According to r²SCAN, orthorhombic RuB2 has a ρ_a(300 K) of 28 μΩ cm, an electrical resistivity along the b axis at 300 K of 23 μΩ cm and a ρ_c(300 K) of 39 μΩ cm. Measurements on it find a resistivity of 22.5 μΩ cm (orthorhombic layered, puckered boron honeycomb, 315 K, electrical transport).